Calculated properties

r2SCAN+rVV10 predicts that Bi6GeSe10 in R-3m, No. 166 has a field gradient Vzz (Ge) of 0.31 ×10²¹ V/m², a field gradient's asymmetry (Ge) of 0.00, a quadrupole coupling size (Ge) of 1.48 MHz and a highest NQR line (Ge) of 0.246 MHz. r2SCAN gives ordered Mg2.5Zn0.5Sn2 in P4/mmm, No. 123 a field gradient Vzz (Zn) of 0.57 ×10²¹ V/m², a field gradient's asymmetry (Zn) of 0.00, a quadrupole coupling size (Zn) of 1.68 MHz and a highest NQR line (Zn) of 0.503 MHz. r2SCAN+rVV10 gives Bi3GaAu in Ima2, No. 46 a states at Fermi level with spin-orbit coupling of 0.36 per eV per atom. r2SCAN+rVV10 gives MgSb2Se4 in Cmc21, No. 36 a volume of 27 Å³ per atom. r2SCAN predicts that Sr6BP5O20 in I-4c2, No. 120 has a largest longitudinal e of 0.40 C/m², a largest longitudinal d of 5.3 pC/N, a largest shear d of 14.6 pC/N, a size of hydrostatic d of 0.0 pC/N, a largest longitudinal g of 54.8 mV m/N and a largest clamped film e31f of 0.63 C/m². r2SCAN with HSE06 band edges predicts that O vacancy in La3Mo4O16F in P-1 (site 2i at 0.45 0.83 0.0, in the growth that favours it most) (remark: further charges may be stable) has a formation energy with Fermi level at valence band top (charge +2) of -4.88 eV, a formation energy with Fermi level at valence band top (charge +1) of -1.48 eV and a formation energy with Fermi level at valence band top (charge 0) of 2.11 eV. r2SCAN+D3(BJ) predicts that C2H6Zn in P21/c, No. 14 has an electron effective mass of 0.63 electron masses. r2SCAN with HSE06 band edges gives a substitutional zirconium impurity at the scandium site in double perovskite TaScSr2O6 in P21/c, No. 14 (at the defect's most favorable μ limit) (remark: further charges may be stable) a formation energy with Fermi level in mid gap of -1.84 eV. r2SCAN and r2SCAN+rVV10 gives LaKGeSe4 in P21, No. 4 a refractive indices for light polarised (at θ = 3° from z and φ = 0° from x) of 2.097, a refractive indices for light polarised (along b) of 2.407 and a refractive indices for light polarised (at θ = 87° from z and φ = 180° from x) of 2.417. PBEsol gives TiCu2F6 in P-31m, No. 162 a volume of 12 Å³ per atom. LDA predicts that TaNb9 in P4/mmm (+2% biaxial strain in the (001) plane, other dimensions held) has a calculated band gap of 0.0 eV. r2SCAN gives the (001) surface of ThSi2-type YSi2 in I41/amd (ending in Si over Y) a surface energy of 0.8 J/m². r2SCAN gives AlY3N2 in P63/mmc, No. 194 a width of hyperbolic range of 0.39 eV and a mean interband ε2 from 800 to 2500 nm of 14. r2SCAN predicts that Tl3Na9K in C2/m, No. 12 has a spin polarisation at Fermi level of 23 %. r2SCAN + SOC predicts that RhCr8 in I4/mmm, No. 139 has an orbital moments (spins along a, Rh) of -0.040 μB. r2SCAN predicts that Sr3In3Ga2 in Cmcm has a mean Bader basin volume (Sr) of 21.7 Å³, a mean Bader basin volume (In) of 35.8 Å³ and a mean Bader basin volume (Ga) of 29.1 Å³. HSE06 predicts that smithsonite (ZnCO3) in R-3c has a calculated band gap of 5.8 eV. HSE06 gives TaSi3C4 in R3m, No. 160 a formation energy of -0.1 eV per atom. r2SCAN gives CuThPO in P4/nmm, No. 129 a reflectance (450 nm) of 43 %, a reflectance (550 nm) of 41 %, a reflectance (633 nm) of 43 % and a reflectance (650 nm) of 42 %. Measurements on Cs2Hg3S4 (Ibam) find a band gap of 2.8 eV. HSE06 predicts that Cs2Hg3S4 in Ibam (on the r2SCAN+rVV10 structure) has a calculated band gap of 2.9 eV. vdW-DF3-opt1 predicts that PtBa2As2 in C2/m, No. 12 has a density of states within about 0.2 eV of the Fermi level of 0.433 states/eV per atom. r2SCAN predicts that GaRuTa6 in Pm-3, No. 200 has a states at the Fermi level per eV per atom of its element (Ta 5d) of 0.61, a states at the Fermi level per eV per atom of its element (Ru 4d) of 0.22, a states at the Fermi level per eV per atom of its element (Ga 4s) of 0.030 and a states at the Fermi level per eV per atom of its element (Ga 4p) of 0.13. r2SCAN predicts that WGd6O12 in R-3, No. 148 (remark: without scattering by spins) has a lattice thermal conductivity along a at 300 K by the Boltzmann equation in r2SCAN of 3.64 W/(m K), a lattice thermal conductivity along b at 300 K by the Boltzmann equation in r2SCAN of 3.64 W/(m K), a lattice thermal conductivity along c at 300 K by the Boltzmann equation in r2SCAN of 4.78 W/(m K), a mean lattice thermal conductivity with one isotope of each element at 300 K by the Boltzmann equation in r2SCAN of 4.03 W/(m K) and a lattice thermal conductivity in its best direction at 300 K by the Boltzmann equation in r2SCAN of 4.78 W/(m K). r2SCAN+rVV10 gives AlCuP2Se6 in R3, No. 146 (at a temperature of 300 K) a median speed (heat carriers along the worst direction) of 1.4 km/s and a median lifetime (heat carriers along the worst direction) of 25 ps.